Cu2KSb4 (#70) was studied in r²SCAN+rVV10, where its volume equals 28.6 Å³ per atom.

Within PET-OMAD-S (machine-learned potential), φ-In2Ag (at 4 GPa) is found to have a volume of 20.6 Å³ per atom. Experiment gives In2Ag (I4/mcm) at ambient pressure a volume of 22.17 Å³/atom (diffraction).

bct indium was studied in DFT-PBEsol, where its volume equals 25.6 Å³ per atom. As measured, it has a volume of 26.14 Å³/atom (diffraction).

Within DFT (r2SCAN), Pt2TiMgAs2 (#122) is found to have a volume of 18.1 Å³ per atom.

Within DFT-PBE, Ti7Sb (#200) is found to have a volume of 17.7 Å³ per atom.

ordered Mo0.25W0.75 (#225) was studied in DFT-PBEsol, where its volume equals 15.6 Å³ per atom.

B11 AgZr (at 12 GPa) was studied in DFT (r2SCAN), where its volume equals 18.3 Å³ per atom. When AgZr (P4/nmm) at ambient pressure is measured, the volume is 19.85 Å³/atom (diffraction).

Within HSEsol, pyrite-type MgSe2 is found to have a volume of 21.9 Å³ per atom.